DFT results

- zinc-blende GaAs in F-43m: r²SCAN+rVV10 ρ_calc 5.34 g/cm³, energy relative to competing phases -441 meV per atom, cohesive energy of the solid 3.49 eV atom⁻¹ [measured: density 5.32 g/cm³ (cubic, 298 K), cohesive energy 3.17 eV per atom (enthalpy of atomisation)]
- Rb2RuTaO6 in Imm2: r²SCAN+rVV10 highest magnetic moment on any atom 1.48 μB, magnetization 0.00 T, E(lowest non-FM order) − E(FM) -19 meV per magnetic atom
- TiAg in P4/nmm, on the lattice of TiCd: GGA-PBEsol average nearest-neighbour interatomic distance 2.842 Å, avg. NN distance at the Ag site (12 neighbors) 3.001 Å
- Mg3SbN in P63/mmc: r²SCAN+rVV10 ρ_calc 3.92 g/cm³, energy relative to competing phases 166 meV per atom, cohesive energy of the solid 3.22 eV atom⁻¹, density of states at the Fermi energy 0.12 per eV per atom
- tellurium trioxide in #167: r²SCAN+D4 volume per atom 11.3 Å^3/atom [measured: volume 11.35 Å³/atom (diffraction)]
- Li₂Mg₂Se₃ in #166, temperature: 300, bands: hse06, carriers: holes, doping: 19: strained cells' levels (r²SCAN, without spin-orbit coupling) hole deformation potential Ξ_h 3.0 eV
- Hf3Nb2Cr3N8 in Pm, +4.5% biaxial strain in the (100) plane, other dimensions held: GGA-PBEsol net magnetic moment μ 0.44 μB per atom
- BeO in P42/mnm, +2.25% shear strain between [100] and [001]: HSE06 hybrid DFT calculated minimum direct energy gap 9.132 eV [measured: unstrained BeO (P63mc): band gap 10.6 eV]